Simulation summary

| Crystal | Symmetry | System | Method | Remark | Computed band gap [eV] | experimental value |
|---|---|---|---|---|---|---|
| orthorhombic LiGe₂N₃ | Cmc2₁ | - | DFT-HSE06 | - | 4.38 | band gap 3.9 eV (powder, diffuse reflectance) |
| WIr8 | I4/mmm | - | DFT-HSE06 | - | 0.00 | - |
| NiAlF5 | Immm | - | DFT-HSE06 | - | 5.94 | - |
| rhombohedral SnW₄Ta₄Ti | R3m | - | DFT-HSE06 | - | 0.00 | - |
| orthorhombic calcium metagermanate perovskite | - | uniaxial ε_[001] = +1%, ε⊥ = 0 | DFT-HSE06 | - | 3.80 | - |
| hexagonal Si₂CGe | P6₃mc | biaxially strained by -0.75% in the (0001) plane | DFT-PBEsol | - | 0.00 | - |
| monoclinic MoWSSe₃ | P2₁/m | ultrathin sheet, 1 layer thick | DFT-HSE06 | - | 2.04 | - |
| rhombohedral CeOF (cerium oxyfluoride) | R3̄m | - | DFT-HSE06 | - | 3.41 | - |
| BeZn3S4 | P-43m | - | HSEsol | - | 3.88 | - |
| C8H6CuN8 | C2/c | - | DFT-HSE06 | - | 3.71 | - |
| monoclinic Pt₂HfSe₃Te₃ | Cm | keeping the VPt₂Se₃Te₃ lattice | DFT-HSE06 | - | 0.00 | - |
| rhombohedral LaCa₃As₃ | R3c | - | DFT-HSE06 | - | 1.03 | - |
| trigonal LiCrTe₂O₆ | P3 | - | r2SCAN+U | - | 3.03 | - |
| trigonal La₄Sb₂S₃ | P3̄m1 | - | HSE06+D3(BJ) | - | 0.67 | - |
| orthorhombic Al₃ScN₄ | Amm2 | Amm2 configuration | M06-HF | - | 9.59 | - |
| VTi4S6Se4 | P3m1 | on the lattice of VSn4S6Se4 | DFT-HSE06 | - | 0.00 | - |
| SmSF | P4/nmm | at 8 GPa | DFT-HSE06 | doubtful | 1.07 | SmSF (P4/nmm) at ambient pressure: band gap 2.53 eV (optical absorption edge) |
| orthorhombic RhAsO₄ | Cmmm | - | DFT-HSE06 | - | 0.73 | - |
| SrFeOsO6 | P312 | - | DFT-HSE06 | - | 0.74 | - |
| AuAg4Al | Cmmm | (100) surface, 7.8 Å film | mBEEF | - | 0.00 | - |
| CrB-type scandium monosilicide | Cmcm | biaxially strained by +3% in the (100) plane | DFT-HSE06 | - | 0.00 | unstrained ScSi (Cmcm): band gap 0 eV (metallic, no gap) |
| rhombohedral Cd₅SeTe₄ | R3m | keeping the Hg₅SeTe₄ lattice | DFT-PBEsol | - | 0.33 | unstrained Cd5SeTe4 (alloy, F-43m): band gap 1.43 eV (photoluminescence) |
| hexagonal TaNaS₂ | P6̄m2 | - | DFT-r2SCAN | - | 0.64 | - |
| monoclinic Ta₂Zn₂O₇ | C2/m | - | DFT-HSE06 | - | 5.14 | - |